Simulation summary

Within r2SCAN, Ta3Ga2N [P4132, cubic] is found to have a volume of 14.2 Å³/atom.
FeSeO4·H2O [C2/c, monoclinic] was studied in r2SCAN+U shifted to the HSE06 gap, where its refractive index at long wavelengths equals 1.76, its electronic permittivity equals 3.09, its refractive index at 589 nm equals 1.79, its birefringence at long wavelengths equals 0.101, its birefringence at 589 nm equals 0.113 and its Abbe number equals 33.
Within HSE06, ZrTaW2C4 [C2/m, monoclinic] (P = 4.5 GPa) is found to have a calculated band gap of 0.00 eV.
Within r2SCAN, Ba6Nb2O11 [P1, triclinic] is found to have a strongest Raman line of 751 cm-1, a strongest Raman line percent of area of 8, a strongest Raman line efficiency of 42 ×10⁻⁹ per cm per sr, a total Raman efficiency of 500 ×10⁻⁹ per cm per sr and a mean electronic permittivity of 4.04.
P42/mnm TiO2(100) with a R-3m CuCrO2(1-102) overlayer was studied in r2SCAN+rVV10 with HSE06 band edges, where its valence offset (film less substrate) equals 1.55 eV and its conduction offset (film less substrate) equals 1.44 eV.
Within r2SCAN+rVV10, Y2Te3 [C2/c, monoclinic] is found to have a mean Bader basin volume (Y) of 16.3 Å³ and a mean Bader basin volume (Te) of 46.7 Å³.
Within r2SCAN, Sn(AsO4)F [Pnma, orthorhombic] is found to have a nearest neighbours (As–O) of 1.68 Å, a nearest neighbours (Sn–O) of 2.00 Å and a nearest neighbours (Sn–F) of 2.06 Å.
Cu6ZnGa3 [P21/m, monoclinic] was studied in r2SCAN, where its resistivity times mean free path along worst axis equals 10.4 ×10⁻¹⁶ Ω m².
Within r2SCAN, SrGaNbO5 [C2/c, monoclinic] is found to have a distance to the next valence band of 0.09 eV.
P6222 CrSi2(10-10)/Pnma GeSe(001) was studied in r2SCAN+rVV10, where its shortest distance across equals 2.32 Å.
Within r2SCAN+rVV10, Ca3AsP [P21/c] (at 300 K) is found to have a lattice thermal conductivity (a) of 2.4 W/(m K), a lattice thermal conductivity (b) of 1.9 W/(m K) and a lattice thermal conductivity (c) of 2.6 W/(m K).
Within r2SCAN, RbPbIO6 [P6322, hexagonal] (T = 600 K) is found to have a frequency below which heat is carried (50%) of 42 cm-1 and a frequency below which heat is carried (90%) of 138 cm-1.
Within r2SCAN, V6CrAl [Amm2, orthorhombic] is found to have a states at the Fermi level of 1.19 per eV per atom.
Within PBEsol, LuAlTa2O8 [Imm2, orthorhombic] is found to have an elastic Debye temperature of 498.2 K.
Na3MnCr3Se8 [R-3m, rhombohedral] was studied in r2SCAN shifted to the HSE06 gap, where its calculated onset above band gap equals 0.73 eV, its onset of direct absorption at 10 per μm equals 1.42 eV, its direct absorption at 589 nm equals 19 per μm and its efficiency of an ideal solar cell 0.5 μm thick by direct absorption equals 0.1 %.
Within r2SCAN, CsRbCeF6 [P-31c, trigonal] is found to have a field gradient Vzz (Cs) of 6.27 ×10²¹ V/m², a field gradient's asymmetry (Cs) of 0.00, a quadrupole coupling size (Cs) of 0.520 MHz, a highest NQR line (Cs) of 0.111 MHz, a field gradient Vzz (Rb) of 4.05 ×10²¹ V/m² and a field gradient's asymmetry (Rb) of 0.00.
Within r2SCAN with spin–orbit coupling, C7H6CuMo2N4O7 [P-1] is found to have an orbital moments (spins along [1 0.34 −0.22], Cu) of 0.022 μB and an orbital moments (spins along [1 −2 −1], Cu) of 0.025 μB.
Holes in Sr3Al2P4 [C2/c] was studied in HSE06 with spin–orbit coupling, where its highest power factor over relaxation time (300 K) equals 4.1 ×10¹⁰ W/(m K² s), its highest power factor over relaxation time (600 K) equals 10 ×10¹⁰ W/(m K² s) and its highest power factor over relaxation time (900 K) equals 16 ×10¹⁰ W/(m K² s).
Within r2SCAN+rVV10 with HSE06 band edges, C on As's site in MgSnAsP [I212121] (in the growth that favours it most) is found to have a formation energy with Fermi level at valence band top (charge +1) of 3.59 eV, a formation energy with Fermi level at valence band top (charge 0) of 3.57 eV and a formation energy with Fermi level at valence band top (charge -1) of 3.62 eV.
Within r2SCAN, Hf4Ru3Rh [I4/mmm, tetragonal] is found to have a field gradient Vzz (Hf) of -1.16 ×10²¹ V/m², a field gradient's asymmetry (Hf) of 0.38, a quadrupole coupling size (Hf) of 94.4 MHz, a highest NQR line (Hf) of 19.9 MHz, a field gradient Vzz (Rh) of 0.13 ×10²¹ V/m² and a field gradient's asymmetry (Rh) of 0.00.
stannite Cu2ZnSiTe4 [I-42m] was studied in evGW0@r2SCAN, where its calculated smallest direct gap equals 0.935 eV. When it is measured, the band gap is 1.47 eV (stannite, 300 K, direct).
Ga2OF4 [P-1, triclinic] was studied in r2SCAN+rVV10, where its density equals 5.21 g/cm³, its energy above competing phases equals 30 meV/atom and its cohesive energy equals 4.50 eV/atom.
Within HSE06, Ba4PBiO [I4mm, tetragonal] is found to have a lattice constant a of 5.165 Å, a lattice constant c of 18.33 Å, a density of 5.468 g/cm³ and a mean distance to the nearest neighbour of 2.893 Å.
Within LDA, rock salt ScN (uniaxially strained by +4.5% along [111]) is found to have a volume of 11.2 Å³/atom. Measurements on unstrained ScN (Fm-3m) find a volume of 10.94 Å³/atom (diffraction).